DFT results

1. CaTiGe<sub>2</sub>O<sub>7</sub> (C2, no. 5): HSE06+BSE binding energy of the lowest zero-momentum exciton 1.364 eV, first bright exciton energy E<sub>X</sub> 3.745 eV, n<sub>BSE</sub>(589 nm) 2.005
2. NaLiTa2O6 (R3), R3 order with 23% unlike pairs: G0W0+BSE binding energy of the lowest zero-momentum exciton 0.779 eV, n<sub>BSE</sub>(589 nm) 1.929
3. sulfur dioxide (Ama2, no. 40): HSE06+BSE binding energy of the lowest zero-momentum exciton 2.181 eV, first bright exciton energy E<sub>X</sub> 4.134 eV, n<sub>BSE</sub>(589 nm) 1.919 [observed: SO2 (Aea2): refractive index 1.48 (film, at 670 nm, 85 K, two-angle laser interferometry)]
4. LiTlTiF6 (P312, trigonal), biaxial ε∥ = +3%, (0001) plane: HSE06+BSE binding energy of the lowest zero-momentum exciton 2.293 eV, first bright exciton energy E<sub>X</sub> 3.627 eV, n<sub>BSE</sub>(589 nm) 1.762
5. indium arsenate (C222<sub>1</sub>, no. 20): HSE06+BSE binding energy of the lowest zero-momentum exciton 0.752 eV, n<sub>BSE</sub>(589 nm) 1.874
6. Rb<sub>2</sub>AgYF<sub>6</sub> (Fm-3m, no. 225): HSE06+BSE binding energy of the lowest zero-momentum exciton 2.816 eV
7. YLuVAsO<sub>8</sub> (I-4m2, no. 119): HSE06+BSE (remark: doubtful) binding energy of the lowest zero-momentum exciton 1.684 eV, first bright exciton energy E<sub>X</sub> 3.853 eV, n<sub>BSE</sub>(589 nm) 2.010
8. scheelite-type strontium molybdate, +0.75% biaxial strain in the (001) plane: HSE06+BSE binding energy of the lowest zero-momentum exciton 1.763 eV, first bright exciton energy E<sub>X</sub> 3.832 eV, n<sub>BSE</sub>(589 nm) 2.018 [observed: unstrained SrMoO4 (scheelite, I41/a): refractive index 1.94 (single crystal)]
9. KYO<sub>2</sub> (P6<sub>3</sub>/mmc, no. 194), at 10 GPa: HSE06+BSE binding energy of the lowest zero-momentum exciton 0.662 eV, first bright exciton energy E<sub>X</sub> 5.344 eV, n<sub>BSE</sub>(589 nm) 1.985
10. carbon tetrafluoride phase II: HSE06+BSE binding energy of the lowest zero-momentum exciton 3.405 eV, first bright exciton energy E<sub>X</sub> 9.573 eV, n<sub>BSE</sub>(589 nm) 1.336
11. C6H5NO3 (P21/m): HSE06+BSE binding energy of the lowest zero-momentum exciton 2.092 eV, first bright exciton energy E<sub>X</sub> 2.484 eV
12. antifluorite lithium oxide, +6.75% shear strain between [001] and [110]: HSE06+BSE binding energy of the lowest zero-momentum exciton 0.939 eV, first bright exciton energy E<sub>X</sub> 6.098 eV, n<sub>BSE</sub>(589 nm) 1.824 [observed: unstrained Li2O (Fm-3m): refractive index 1.64 (at 590 nm)]